First-principles data

monoclinic ordered W₀.₅Mo₀.₅S₁.₂₅Se₀.₇₅ [#8], free-standing 2D crystal, thickness of 2 layers
functional: PET-MAD-S 1.6+D3(BJ) (machine-learned potential)
cleavage energy: 0.5 J/m²

hexagonal NaBaP [#194]
functional: HSEsol
calculated least direct gap: 1.42 eV
density: 3.84 g/cm³
energy above competing phases: 60 meV/atom

211 MAX phase V₂AlC, pressurized to 9 GPa
functional: DFT (PBEsol)
lattice constant a: 2.836 Å
lattice constant c: 12.84 Å
density: 5.232 g/cm³
mean distance to the nearest neighbour: 2.149 Å
shortest distance from V to its first shell of neighbours: 1.979 Å
longest distance from V to its first shell of neighbours: 1.979 Å
experimental value: V2AlC (MAX phase, P63/mmc) at ambient pressure: density 4.87 g/cm³ (single crystal, theoretical density from lattice constants); V2AlC (P63/mmc) at ambient pressure: a = 2.914, c = 13.141 Å (polycrystal, powder X-ray diffraction)

beryllium-doped GaSb containing 40 mol% AlSb, with a dopant concentration of 10^19.5 cm⁻³, after growth in 10^−3 bar of hydrogen at 450 °C and anion share 0.5 followed by annealing at 350 °C
functional: our DFT code (r2SCAN)
log10 of the holes per cm³: 19.50
log10 of the solubility per cm³: 19.70
supersaturation: -0.0685 eV

hexagonal Sc₂O₂S [#194]
functional: r2SCAN meta-GGA
formation energy: -3.3 eV per atom
experimental value: formation enthalpy -1828 kJ/mol (hexagonal, 298 K)

orthorhombic KMnO₄ [#62]
functional: r2SCAN meta-GGA
density: 2.79 g/cm³
cohesive energy: 4.13 eV/atom
experimental value: density 2.7 g/cm³ (given as specific gravity), cohesive energy 2203.8 kJ/mol (298 K)

trigonal BiTeI [#156]
functional: HSE06+D3
volume: 36 Å³ per atom

monoclinic RaTe₂ [#15]
functional: r2SCAN meta-GGA
density: 6.00 g/cm³
energy above competing phases: 10 meV/atom
cohesive energy: 3.34 eV/atom

orthorhombic CrOBr [#59]
functional: r2SCAN meta-GGA
magnetisation μ0M in r2SCAN: 0.64 T

cubic Na₂Te [#225]
functional: PBEsol's harmonic phonons, and in part a learned potential's expansion of a structure that it relaxed and DFT didn't
zero-point shift of the gap: -135 meV
shift of the gap at 300 K from the static crystal's: -332 meV
change of the gap with temperature near 300 K: -0.878 meV/K

orthorhombic FrCaI₃ [#62]
functional: r2SCAN+rVV10
net magnetic moment: 0.0 μB per atom

SnSe:Na (N_Na = 10^19.3 cm⁻³, T_growth = 570 °C, anion share = 1)
functional: VASP (PBEsol with hybrid band edges)
log10 of the holes per cm³: 19.50
log10 of the compensating charge per cm³: 14.95
supersaturation: -0.307 eV

triclinic Si₂O₃(OH)₂·3H₂O [#1]
functional: r2SCAN+rVV10
formation energy: -1.7 eV per atom
experimental value: H4SiO4 (phase not stated): formation enthalpy -1481.1 kJ/mol (298 K)

NaTl2ScF6 [Fm-3m]
functional: r2SCAN meta-GGA
formation energy: -3.1 eV per atom

trigonal HfTaCN [#156]
functional: r2SCAN meta-GGA
volume: 11 Å³ per atom

monoclinic AlNbN₂Br₂ [#6], free-standing 2D crystal, thickness of 2 layers
functional: vdW-DF-cx
cleavage energy: 0.4 J/m²